monoclinic B1 C1 Ca1 O6 Y1 (P2/c) / an estimate of Ce³⁺'s light (PBEsol ΔSCF and a learned potential's force constants) / estimated Stokes shift of the Ce³⁺ emission: 0.16 eV / estimated spectral width of each of the two luminescence bands of trivalent cerium at 300 K: 167 meV